Computed values

Calculations on BaLa2Ru (R3m) with r2SCAN meta-GGA yield a magnetic moment of 0.01 μB/atom. With r2SCAN+U, we obtain for Cu3Co(OH)6Cl2 (C2/m) a magnetic moment of 0.00 μB/atom. With r2SCAN meta-GGA, we obtain for Pr3Rh7Pd2 (R-3m) (remark: 4f moments left out) a magnetic moment of 0.00 μB/atom. Calculations on Tl3La2USe6 (C2/m) with r2SCAN+rVV10 yield a magnetic moment of 0.00 μB/atom. With r2SCAN meta-GGA, we obtain for Ti8Tl4CN3 (P-3m1) (remark: the magnetic order is undecided) a magnetic moment of 0.00 μB/atom. With r2SCAN+rVV10, we obtain for K2LiVAs2 (Ibam) a magnetic moment of 0.33 μB/atom. Calculations on MgVMo3N6 (P-31m) with r2SCAN meta-GGA (remark: the magnetic order is undecided) yield a magnetic moment of 0.00 μB/atom. Calculations on GaVO3 (P63/mmc) with r2SCAN+U yield a magnetic moment of 0.40 μB/atom. Calculations on NbNi2Se3 (P21/m) with r2SCAN meta-GGA yield a magnetic moment of 0.00 μB/atom. Calculations on ZrCo2Ga (Fm-3m) (lattice fixed to that of ZrPd2Ga) with SOGGA yield a magnetic moment of 0.26 μB/atom. With r2SCAN+U, we obtain for ZnIn2CrO6 (P1) a magnetic moment of 0.20 μB/atom. Calculations on Sn3O4 (P42/mbc) with r2SCAN meta-GGA yield a magnetic moment of 0.00 μB/atom. With vdW-DF-cx, we obtain for Ba2GdInSe5 (Cmc21) (remark: in its own antiferromagnetic order) a magnetic moment of 0.00 μB/atom. With r2SCAN meta-GGA, we obtain for BaTiCuAs2 (I-4m2) a magnetic moment of 0.16 μB/atom. Calculations on CoFePdNi (P2/m) with HSE06 hybrid DFT yield a magnetic moment of 1.59 μB/atom. Experiment gives CoFePdNi (alloy, Fm-3m) a saturation moment per atom of 1.453 μB (50 K, isothermal magnetization). Calculations on Mn2FeCoNi8 (Fmmm) with DFT (PBEsol) (remark: not the ground state) yield a magnetic moment of 0.97 μB/atom. Calculations on osmium monoboride (OsB) (P-6m2) with DFT (PBEsol) yield a magnetic moment of 0.00 μB/atom. With r2SCAN meta-GGA, we obtain for Mn2Rh (Cmcm) a magnetic moment of 0.00 μB/atom. With HSE06 hybrid DFT, we obtain for Be2PoSe (I-42d) a magnetic moment of 0.00 μB/atom. With r2SCAN meta-GGA, we obtain for CrPd5Se (P4/mmm) a magnetic moment of 0.00 μB/atom. With r2SCAN meta-GGA, we obtain for Ni2Pt3Zn (P4/mmm) a magnetic moment of 0.43 μB/atom. Calculations on YMn4Al7Te16 (P-4) with HSE06 hybrid DFT yield a magnetic moment of 0.00 μB/atom. With r2SCAN+rVV10, we obtain for C40H28CuN2O6 (P-1) a magnetic moment of 0.01 μB/atom. Calculations on GdCrIrO6 (P-31c) with r2SCAN+U yield a magnetic moment of 0.78 μB/atom. Calculations on LuCo3B2 (P6/mmm) with r2SCAN+rVV10 yield a magnetic moment of 0.04 μB/atom. With r2SCAN meta-GGA, we obtain for Li2UV2S6 (C2/m) a magnetic moment of 0.00 μB/atom. Calculations on Ta5AuC4 (R-3m) with r2SCAN meta-GGA yield a magnetic moment of 0.00 μB/atom. Calculations on Mg2ZnBN3 (P63/mmc) with HSE06 hybrid DFT yield a magnetic moment of 0.00 μB/atom. With r2SCAN+rVV10, we obtain for Na2PbPuCl8 (P2/m) a magnetic moment of 0.33 μB/atom. With r2SCAN meta-GGA, we obtain for Er3AsS2 (Immm) (remark: 4f moments left out) a magnetic moment of 0.00 μB/atom. Calculations on V6Mo3Mn (P21/m) with r2SCAN meta-GGA yield a magnetic moment of 0.00 μB/atom. Calculations on Rh3PtB (C2/m) with r2SCAN meta-GGA yield a magnetic moment of 0.45 μB/atom.